Values from experiment

[measured] BH2NCl2 (Pnma, 72 atoms per cell, diffraction): volume of the unit cell = 1041 Å³, or 14.46 Å³ per atom
[measured] AlN (rock-salt (B1), Fm-3m, 8 atoms per cell, X-ray powder diffraction): volume of the unit cell = 66.18 Å³, or 8.27 Å³ per atom
[measured] CoSi2 (CaF2 type, Fm-3m, 12 atoms per cell): volume of the unit cell = 154.9 Å³, or 12.90 Å³ per atom
[measured] Nd3Co13B2 (P6/mmm, 18 atoms per cell, X-ray diffraction): volume of the unit cell = 240.3 Å³, or 13.35 Å³ per atom